Rb2KYF6 in Fm-3m | DFT (r2SCAN) | average Rb Bader charge 0.92 e | average K Bader charge 0.88 e | average Y Bader charge 2.35 e | average F Bader charge -0.85 e
C9H14N2O2S in P-1 | r2SCAN+rVV10 | average Bader volume of C 8.2 Å³ | average Bader volume of H 5.8 Å³ | average Bader volume of O 14.7 Å³ | average Bader volume of N 12.9 Å³ | average Bader volume of S 33.1 Å³
Y3Ge4 (001)/hexagonal Si3N4 (10-10) | r2SCAN+rVV10 (remark: this method failed a lab check: work of separation) | work of separation (WoS) 2.26 J/m^2
AuCu in Pmmn | DFT (PBEsol) (remark: without LO-TO splitting) | highest-frequency Γ mode without LO–TO splitting 217 cm⁻¹
(NH4)2BeF4 in Pnma | hybrid DFT (HSE06) | computed Eg^dir 9.07 eV | computed Eg^SOC 9.07 eV
BaSn2 in P63/mmc | r2SCAN+SOC | V/N 36.1 Å^3/atom; vs observed: BaSn2 (P-3m1): volume 34.65 Å³/atom (293 K, diffraction)
RhAs2 in P21/c, hole carriers | r2SCAN with spin–orbit coupling (remark: The undoped crystal's own electrons and holes change the coefficient by 10 μV/K or more up to 10¹⁹ per cm³ at 600 K and up to 10²⁰ at 900 K, and the second set's often at heavier doping and lower temperature too. Those values hang on the gap, and on giving electrons and holes the same relaxation time. r2SCAN usually makes a gap too narrow. HSE06 gives these bands a gap of 0.68 eV) | maximum power factor per unit relaxation time (PF/τ) at 300 K 21 ×10¹⁰ W/(m K² s) | maximum power factor per unit relaxation time (PF/τ) at 600 K 54 ×10¹⁰ W/(m K² s) | maximum power factor per unit relaxation time (PF/τ) at 900 K 80 ×10¹⁰ W/(m K² s)
MgNi2Bi4 in Cmcm, Bi–Mg exchange defect, charge: 0 | r2SCAN+rVV10 | E_f (close antisite pair) 1.12 eV
CaAg2O4 in I41/a | DFT (r2SCAN) | constant-volume specific heat capacity at 298 K 0.431 J g⁻¹ K⁻¹
beta-YF3-type YbF3 | DFT (r2SCAN) | average Yb Bader charge 2.38 e | average F Bader charge -0.79 e
Pt4AlGa3Ge4 in P-43m, +2% uniaxial strain along [001], other dimensions held | DFT (PBEsol) (remark: without LO-TO splitting) | highest-frequency Γ mode without LO–TO splitting 267 cm⁻¹
Au2Cu2SnBi in I4mm, Ni substitutional on Au (next to 1 Au, 4 Bi, 4 Cu and 1 Sn), 1-in-10 replacement | DFT (r2SCAN) | substitution energy 0.20 eV
CdInPSe in R3m | HISS | V/N 26.7 Å^3/atom
BaSr2Ca10 in Fmmm | DFT (r2SCAN) | electric field gradient (EFG) Vzz at barium nuclei 1.34 ×10²¹ V/m² | EFG asymmetry parameter η at the Ba site 0.71 | magnitude of the Ba quadrupole coupling constant 7.66 MHz | highest Ba NQR frequency 4.14 MHz | electric field gradient (EFG) Vzz at strontium nuclei 2.76 ×10²¹ V/m² | EFG asymmetry parameter η at the Sr site 0.66
InGaAlTe3 in Cm, biaxial ε∥ = +0.8%, (001) plane | HSE06+D3 | longest Te bond length in the first coordination shell 2.850 Å | strain perpendicular to the (001) plane -0.260 %
RbCrUO6(OH)·H2O in P21/c | DFT (r2SCAN) | ΔE(VB1–VB2) 0.00 eV
Rb2Ba3Cu2Sb2S10 in C2/m, temperature: 300 K | r2SCAN+rVV10 | frequency at which the normalised accumulated lattice thermal conductivity reaches 50% 28 cm⁻¹ | frequency at which the normalised accumulated lattice thermal conductivity reaches 90% 80 cm⁻¹
skippenite (Bi2TeSe2), (0001) surface, Se termination above Bi | r2SCAN+rVV10 | computed surface gap 0.99 eV
Zr4TaGa3 in I4/mcm | DFT (r2SCAN) | density of states at the Fermi energy including spin-orbit interaction 0.66 per eV per atom
SrIrN in P42/mmc | DFT (r2SCAN) | Fermi-level DOS projected onto Sr 4d orbitals (per eV per Sr atom) 0.12 | Fermi-level DOS projected onto Ir 5d orbitals (per eV per Ir atom) 0.42 | Fermi-level DOS projected onto N 2p orbitals (per eV per N atom) 0.19
Pb2HfTiO6 in Fm-3m | rSCAN (remark: doubtful: it includes the strain energy of another functional's geometry) | enthalpy of formation -2.71 eV per atom
CrGe in P213, +0.5% biaxial strain in the (001) plane | PBEsol+DMFT | maximum PM-phase persistent d-shell moment 1.358 μB | largest instantaneous d-shell magnetic moment 2.433 μB | mass enhancement factor 2.710
Au2Bi2ZrO4Se2 in I4/mmm | MACE-MPA-0 (machine-learned potential) (remark: doubtful: it includes the strain energy of another functional's geometry) | enthalpy of formation -1.29 eV per atom
KMnCl3 in Pnma | hybrid DFT (HSE06) | clamped-ion dielectric permittivity ε(∞) 2.95 | refractive index 1.72 | double refraction 0.006 | sub-gap reflectivity R 0.070 | electronic polarisability 11.7 Å³ per formula unit
CrB-type WB | PBEsol with spin–orbit coupling | ħω_p,a 6.4 eV | Drude plasma frequency along b 7.1 eV | Drude plasma energy ħω_p in the c direction 7.9 eV
Ba5In2Sn in I4/mcm | DFT (r2SCAN) | electric field gradient (EFG) Vzz at indium nuclei -6.95 ×10²¹ V/m² | EFG asymmetry parameter η at the In site 0.16 | magnitude of the In quadrupole coupling constant 130 MHz | highest In NQR frequency 21.6 MHz | electric field gradient (EFG) Vzz at tin nuclei 2.29 ×10²¹ V/m² | EFG asymmetry parameter η at the Sn site 0.00
Ba8Pt2Au3 in C2/m | DFT (r2SCAN) | enthalpy of formation -0.69 eV per atom
AlB2-type CaSi2 in P6/mmm | DFT-LDA | computed electronic band gap 0.00 eV; vs observed: CaSi2 (3-layer polytype, R-3m): band gap 0 eV (metallic, no gap)
MgIr8(100) surface in I4/mmm, 8.2 Å thick | DFT (r2SCAN) | E_surf 3.06 J/m^2
Hf4ZnN2 in P63/mmc | DFT (r2SCAN) | B0 169 GPa
KTiOF3 in Ama2 | r2SCANh | static dielectric constant κ 7.1
BeGeBr4 in Cmcm | r2SCAN+rVV10 | computed electronic band gap 3.42 eV